crystal, symmetry, system, theory, remark, result, observed
Lu2Mo2C3, C2/m, -, r²SCAN, -, elastic constant C11 349 GPa; elastic constant C12 107 GPa; elastic constant C13 112 GPa; elastic constant C22 320 GPa; elastic constant C23 88.7 GPa; elastic constant C33 290 GPa, -
V5Si, R-3m, keeping the Ti5Si lattice, HISS, "doubtful: a control may not isolate what it is meant to, or may not be quite as described", DOS within ~0.2 eV of EF 1.137 states/eV per atom, -
β-gallium(II) selenide, P6_3/mmc, -, HSE06, -, computed band gap 1.66 eV, band gap 2.0 eV
BaNbRhAs2, I-4m2, -, HSE06, doubtful: it includes the strain energy of another functional's geometry, formation energy -0.96 eV atom⁻¹, -
Pt4PdNi7, P-1, -, r²SCAN, -, net magnetic moment μ 0.61 μB per atom, -
RhSn2, Cmce, "neutral Rh vacancy, Rh-rich", r²SCAN, -, formation energy E_f 1.70 eV, -
AgCd2GaSe2S2, Fmm2, -, r2SCAN+rVV10, -, density ρ 5.25 g cm⁻³; ΔE vs. competing phases 18 meV/atom; cohesive energy 3.21 eV atom⁻¹, -
InTi4NbO4Te2, P4/mmm, -, GGA-PBEsol, -, net magnetic moment μ 0.00 μB per atom, -
anti-Ruddlesden-Popper Sr4P2O, -, -, r2SCAN+SOC, -, spin-orbit split-off energy 0.058 eV; spin splitting ΔEVB 0.00 meV; valence-band spin-splitting constant 0.00 eV Å; conduction-electron spin splitting 0.00 meV; conduction-band spin-splitting coefficient α 0.00 eV Å, -
ZnSnAsP, Cc, -, r²SCAN, -, elastic constant C11 128 GPa; elastic constant C12 25.1 GPa; elastic constant C13 50.2 GPa; elastic constant C22 128 GPa; elastic constant C23 50.3 GPa; elastic constant C33 105 GPa, -
SrMg2As2, P-3m1, As self-interstitial (As_i), r2SCAN+rVV10 with HSE06 band edges, further charges may be stable, N_unpaired (q = +3) 0.00; N_unpaired (q = +2) 1; N_unpaired (q = +1) 0.00; N_unpaired (q = 0) 1; N_unpaired (q = -1) 0.00, -
YPtP, P-6m2, -, PBEsol+SOC, -, electrical resistivity at 300 K 31.0 μΩ-cm, -
GaSe/MoSeS heterobilayer, -, -, r2SCAN+rVV10, -, binding energy per unit area 14.53 meV Å⁻²; vertical distance between the layers 3.543 Å; interface dipole energy -0.08 eV, -
TaMo6, C2/m, -, r²SCAN, -, computed SOC-corrected band gap 0.00 eV, -
YAuIn, P-62m, -, PET-MAD-S 1.6 (machine-learned potential), without LO-TO splitting, top zone-centre optical mode 159 cm⁻¹, -
SnMoS4, R3m, -, rVV10, -, formation energy -0.49 eV atom⁻¹, -
CuMg2GaSe4, I-42m, for T = 300 K, r²SCAN, -, κL along a 5.9 W m⁻¹ K⁻¹; κL along b 5.9 W m⁻¹ K⁻¹; lattice thermal conductivity along the c axis 5.5 W m⁻¹ K⁻¹, -
1T-nickel ditelluride, -, -, r2SCAN+rVV10, -, electric field gradient Vzz at Ni 0.88 ×10²¹ V/m²; electric field gradient asymmetry η at the nickel nucleus 0.00; size of the Ni NMR quadrupolar coupling CQ 3.46 MHz; position of the highest-frequency peak in the nickel NQR spectrum 1.73 MHz; electric field gradient Vzz at Te 9.79 ×10²¹ V/m²; electric field gradient asymmetry η at the tellurium nucleus 0.00, -
LaCuIn2, Cmcm, "(110)-oriented surface, t_film = 8.3 Å", GGA-PBEsol, -, workfunction 4.17 eV, -
potassium chloride (KCl), -, -, revPBE, -, formation energy -1.94 eV atom⁻¹, formation enthalpy -436 kJ/mol (standard enthalpy)
LaRuGe2Si, I4mm, -, r²SCAN, -, CIE L* 79; colour parameter a* 0.00; yellowness (b*) 7; C* (CIELAB color) 7, -
In4AlP4Sb, Imm2, under an applied pressure of 2 GPa, r²SCAN, -, me* 0.10 mₑ, -
Sr3Ir4Zn2, C2/m, -, r²SCAN, -, 450 nm reflectance 43 %; 550 nm reflectance 46 %; 633 nm reflectance 45 %; 650 nm reflectance 45 %, -
Si7C, P-43m, -, r²SCAN, -, average linear CTE at 100 K 0.1 ppm/K; average linear CTE at 200 K 1.9 ppm/K; average linear CTE at 300 K 3.3 ppm/K; average linear CTE at 400 K 4.0 ppm/K; average linear CTE at 500 K 4.4 ppm/K; average linear CTE at 700 K 4.8 ppm/K, -